crystal & space group & method & remark & formation energy from the elements [eV/atom] & experimental value \\
\hline
rhombohedral NaBO2 & R-3c & revPBE & - & -2.16 & formation enthalpy -976 kJ/mol (trigonal, 298 K) \\
monoclinic SbP2O6F & C2/c & r²SCAN+rVV10 & - & -2.16 & - \\
monoclinic C24H16Mo3N4O9 & C2 & r²SCAN+rVV10 & - & -0.43 & - \\
Sr6PdPt & Amm2 & r²SCAN+rVV10 & - & -0.42 & - \\
Zn2Ru5Te12 & Pmn21 & r²SCAN+rVV10 & - & -0.40 & - \\
triclinic Sn4SiCGe4 & P1 & optPBE-vdW & - & 0.21 & - \\
orthorhombic Pb3Se2S & Pmmn & r²SCAN+rVV10 & - & -0.67 & - \\
monoclinic Rh3Cs2O6 & C2/m & DFT (r2SCAN) & - & -1.12 & - \\
Heusler InTiNi2 & - & r²SCAN+D4 & - & -0.38 & formation enthalpy -114 kJ/mol, or -0.2954 eV/atom (298 K, direct reaction calorimetry) \\
CsBaP & P4/nmm & DFT (PBEsol) & - & -0.69 & - \\
monoclinic ZnIrSr4 & C2/c & DFT (r2SCAN) & - & -0.16 & - \\
rhombohedral Ni2Gd2O5 & R32 & r²SCAN+U & - & -2.56 & - \\
hexagonal Al3AgNiPtZr3 & P-62m & MACE-MPA-0 (machine-learned potential) & - & -0.65 & - \\
Cs2CoH4 & I4/mmm & DFT (r2SCAN) & doubtful: it includes the strain energy of another functional's geometry & -0.13 & - \\
trigonal Hg3Se2Te & P3m1 & DFT (r2SCAN) & - & -0.22 & - \\
hexagonal ZrScB4 & P6/mmm & DFT (r2SCAN) & - & -0.98 & - \\
tetragonal Pd4CaP2 & P42/mnm & DFT (r2SCAN) & - & -0.79 & - \\
cubic CuRhScSi & F-43m & DFT (r2SCAN) & - & -0.64 & - \\
SrLaBiZnO6 & P21 & DFT (r2SCAN) & - & -2.28 & - \\
tetragonal NbWSi4 & P4/nmm & DFT-LDA & - & -0.49 & - \\
tetragonal NiFe4Mn4 & I4/mmm & DFT (r2SCAN) & doubtful: it includes the strain energy of another functional's geometry & 0.27 & - \\
orthorhombic ZnCs2I4 & Pnma & r²SCAN+rVV10 & - & -1.36 & - \\
NiAs-type CoSb & P63/mmc & DFT-LDA & - & -0.27 & formation enthalpy -39.19 kJ/mol (powder, 298 K, high-temperature direct synthesis calorimetry) \\
monoclinic Zn2Fe(PO4)2·4H2O & P21/c & r²SCAN+U & - & -1.68 & - \\
cubic Pt6VSc & Fm-3m & DFT (r2SCAN) & - & -0.82 & - \\
tetragonal RuNi3La2Ge4 & P-4m2 & DFT (r2SCAN) & - & -0.70 & - \\
CrPd9Sn2 & P4/mmm & DFT (r2SCAN) & - & -0.37 & - \\
orthorhombic PdRh3Co2 & Cmcm & DFT (r2SCAN) & - & 0.05 & - \\
cubic Ir5AgS8 & F-43m & DFT (r2SCAN) & - & -0.37 & - \\
trigonal EuZn2Sb2 & P-3m1 & DFT (PBEsol) & - & -0.47 & - \\
FeAu5 & P-62m & DFT (r2SCAN) & - & 0.06 & - \\
L21 AlHfNi2 & - & PET-OMat (a learned potential that was trained on PBE), at its own relaxed structure and not DFT's & - & -0.64 & formation enthalpy -232.8 kJ/mol, or -0.6032 eV/atom (high-temperature direct synthesis calorimetry) \\